Reported measurements

- KB3H3 (Fm-3m, Z = 8, diffraction): volume of the unit cell (lab-measured) 691 Å³
- TlBr (Pm-3m, Z = 1, diffraction): volume of the unit cell (lab-measured) 63 Å³